DFT results

- AlYZn in C2/m, no. 12: DFT-r2SCAN ⟨V_Bader⟩(Y) 16.9 Å3, ⟨V_Bader⟩(Zn) 23.5 Å3, ⟨V_Bader⟩(Al) 20.9 Å3
- Hf3Rh2Zn3 in P-62m: DFT-r2SCAN wavelength of the reflectance dip 490 nm, reflectance at the dip minimum 48 %
- C₁₀H₂₈Cl₄N₄O₄ in P-1, no. 2: r2SCAN+rVV10 formation energy from the elements -0.30 eV atom⁻¹
- Ru₃W in P-6m2, no. 187: DFT-r2SCAN mean atomic volume 14.1 A^3/atom
- In₂MnO₆Sn in R3, no. 146: r2SCAN+U first moment of the normalized manganese partial phonon density of states 190 cm-1, first moment of the normalized indium partial phonon density of states 172 cm-1, first moment of the normalized tin partial phonon density of states 210 cm-1, first moment of the normalized oxygen partial phonon density of states 429 cm-1
- dicalcium manganate (Ca₂MnO₄) in I4/mmm, no. 139, (100) face, Ca₂MnO₄ termination above Ca₂MnO₄: r2SCAN+U height of occupied surface states above the valence-band maximum (VBM) 0.55 eV, half the trace of the surface stress tensor (tensile positive) 1.5 N/m
- A-type yttria in P-3m1, no. 164, C dopant on an O site, on the 1a site, fractional coordinates 0, 0, 0: DD-RSH-CAM (remark: further charges may be stable) E(+/-) - E_VBM 3.73 eV, E_CBM - E(+/-) 3.28 eV, E(-/2-) - E_VBM 4.43 eV, E_CBM - E(-/2-) 2.59 eV
- In₃La₃Pt₂Zn in P-62m, no. 189: DFT-r2SCAN ε2^inter(0.5 eV) 51, ε2^inter(0.75 eV) 47, ε2^inter(1 eV) 40, ε2^inter(1.25 eV) 35, ε2^inter(1.5 eV) 36, ε2^inter(2 eV) 18
- Ba₂Se₄Ti in Pnma, no. 62: r2SCAN+rVV10 formation energy from the elements -1.96 eV atom⁻¹
- In₃Ir₂Y₂Zr in Amm2, no. 38: DFT-r2SCAN Y 4d contribution to N(EF) in states per eV per Y atom 0.48, Zr 4d contribution to N(EF) in states per eV per Zr atom 0.60, Ir 5d contribution to N(EF) in states per eV per Ir atom 0.43, In 5s contribution to N(EF) in states per eV per In atom 0.041, In 5p contribution to N(EF) in states per eV per In atom 0.46
- Hf₅MgZn₆ in Immm, no. 71: DFT-r2SCAN Hf 5d contribution to N(EF) in states per eV per Hf atom 1.01, Zn 3d contribution to N(EF) in states per eV per Zn atom 0.015
- CuScSrTe₃ in Cmcm, no. 63: TASK computed min. direct gap minus Eg (TASK mGGA) 0.21 eV
- NbAl3 on ZnO(10-10): DFT-r2SCAN interfacial energy -2.27 J m⁻²
- Lu₂Pd₃S₆ in Im-3m, no. 229: rev-vdW-DF2 ρ 5.04 g/cm3, ΔE vs. competing phases 93 meV atom⁻¹
- plattnerite (lead(IV) oxide), (110) biaxial strain, ε = +1.5%: PET-MAD-S 1.6+D3(BJ) (machine-learned potential) (remark: without LO-TO splitting) maximum zone-center phonon frequency (no LO-TO splitting) 626 cm-1 [experimental value: unstrained PbO2 (P42/mnm): highest zone-centre phonon = 653 cm⁻¹ (Raman)]
- Cl₂IV in Cmcm, no. 63: DFT-HSE06 maximum atom-resolved spin moment 1.860 Bohr magnetons
- Ca6Bi3P in P21/c: r2SCAN+rVV10 shifted to the HSE06 gap computed onset energy in excess of the band gap Eg 0.24 eV, threshold energy for direct absorption of 10 per micrometer 1.78 eV, direct-transition absorption coefficient α(589 nm) 23 per μm, photovoltaic efficiency limit of a 0.5 μm film from direct optical transitions 26.4 %
- Ag₂CdS₃SiTe in Cm, no. 8: DFT-r2SCAN net spin moment 0.00 μ_B/atom
- alpha-silver antimony sulfide in C2/c, no. 15, (111) face: r2SCAN+rVV10 surface formation energy 0.44 J m⁻²
- Ag₃CsP₂Rb₂ in R-3m, no. 166: DFT-PBEsol elastic constant C44 13.38 GPa, highest Gamma-point phonon wavenumber of the calculated cell 312.7 cm-1, ν_VRH 0.302, longitudinal sound velocity vl (polycrystalline) 2.866 km s⁻¹, S-wave velocity of the polycrystalline material 1.526 km s⁻¹, Debye temperature from elastic constants 166.6 K
- Mo(110) deposited on YVO₄(100): r2SCAN+rVV10 with HSE06 band edges electron injection barrier 0.35 eV
- IrO₄Ti in Pc, no. 7: DFT-r2SCAN formation energy from the elements -2.07 eV atom⁻¹
- MgPdZr in P-62m, no. 189: DFT-r2SCAN real permittivity ε′ at 633 nm -12, absorptive part ε2 of the complex permittivity for 633 nm light 20
- RbNaPuS3 in P21/m: r2SCAN+rVV10 effective density of states at the valence band edge at 300 K 4.3e+19 per cm³, valence-band separation Ev1 − Ev2 within the VBM spin channel 0.02 eV, absolute VBM↑–VBM↓ separation 0.59 eV
- CuFeZr₂ in Fm-3m, no. 225: DFT-r2SCAN ⟨V_Bader⟩(Zr) 15.2 Å3, ⟨V_Bader⟩(Fe) 19.6 Å3, ⟨V_Bader⟩(Cu) 17.9 Å3
- MoS₃SeW in R3m, no. 160: r2SCAN+D3(BJ) (remark: doubtful: it includes the strain energy of another functional's geometry) formation energy from the elements -0.93 eV atom⁻¹
- MgMnO₄Zn in Imma, no. 74: r2SCAN+U vibrational free energy at 50 K 75 meV atom⁻¹, vibrational free energy at 100 K 74 meV atom⁻¹, vibrational free energy at 200 K 68 meV atom⁻¹, vibrational free energy at 298 K 56 meV atom⁻¹, vibrational free energy at 600 K -16 meV atom⁻¹, vibrational free energy at 1000 K -166 meV atom⁻¹
- Gd₅Pb₃ in P6₃/mcm, no. 193: DFT-r2SCAN spin contribution to the total magnetic moment with SOC 38.03 μB per formula unit
- Ag3Sn4 in C2/m, (001) surface, 5.5 Å film: r2SCAN+SOC E_vac − EF 4.37 eV
- Cs₂F₆KZn in Fm-3m, no. 225: DFT-r2SCAN EFG Vzz (Cs) 0.00 ×10²¹ V/m², EFG Vzz (K) 0.00 ×10²¹ V/m², EFG Vzz (Zn) 0.00 ×10²¹ V/m², EFG Vzz (F) 12.3 ×10²¹ V/m², F-site field-gradient asymmetry parameter 0.00
- CsCuS₄ in P2₁2₁2₁, no. 19, (010) face, S termination above S (out of CsS), Cs (out of CsS) and CuS: r2SCAN+rVV10 computed band gap at the surface 1.16 eV
- C8H5BrCl3N3 in P21/m: r2SCAN+rVV10 electron DOS mass mde 6.1 m_0, effective conduction band density of states (300 K) 3.8e+20 per cm³, gap to the next-higher conduction band 0.00 eV, hole effective mass mh* 15 m_0, hole DOS effective mass 11 m_0, effective density of states at the valence band edge at 300 K 9.3e+20 per cm³